DFT results

Formula  Symmetry  Case  Theory  Volume per atom [Å³ per atom]  expt.
InNbS2  P-6m2  -  DFT (PBE)  21.4  -
Li2O  Fm-3m  at 5 GPa  DFT (PBE)  7.9  Li2O (Fm-3m) at ambient pressure: volume 8.22 Å³/atom (diffraction)